r²SCANh run on CrAuNiS3 (space group P3m1) finished: band gap calculated with the r2SCANh hybrid functional = 1.81 eV, minimum direct gap minus fundamental gap from r2SCANh = 0.04 eV
r²SCANh run on CrCuS2 (space group R3m) finished: band gap calculated with the r2SCANh hybrid functional = 1.44 eV, minimum direct gap minus fundamental gap from r2SCANh = 0.55 eV; vs lab value: CrCuS2 (R3m): band gap 0.83 eV (nanostructure, UV-vis-NIR absorption)
r²SCANh run on LuCrSeS (space group Cm) finished: band gap calculated with the r2SCANh hybrid functional = 1.20 eV, minimum direct gap minus fundamental gap from r2SCANh = 0.26 eV
r²SCANh run on KCrSnS4 (space group Pm) finished: band gap calculated with the r2SCANh hybrid functional = 2.04 eV, minimum direct gap minus fundamental gap from r2SCANh = 0.35 eV
r²SCANh run on Cr2NiS4 (space group C2/m) finished: band gap calculated with the r2SCANh hybrid functional = 1.39 eV, minimum direct gap minus fundamental gap from r2SCANh = 0.14 eV
r²SCANh run on RuCrBr6 (space group R3) finished: band gap calculated with the r2SCANh hybrid functional = 1.48 eV, minimum direct gap minus fundamental gap from r2SCANh = 0.00 eV
r²SCANh run on MnK2Cl5 (space group Pnma) finished: band gap calculated with the r2SCANh hybrid functional = 1.83 eV, minimum direct gap minus fundamental gap from r2SCANh = 0.00 eV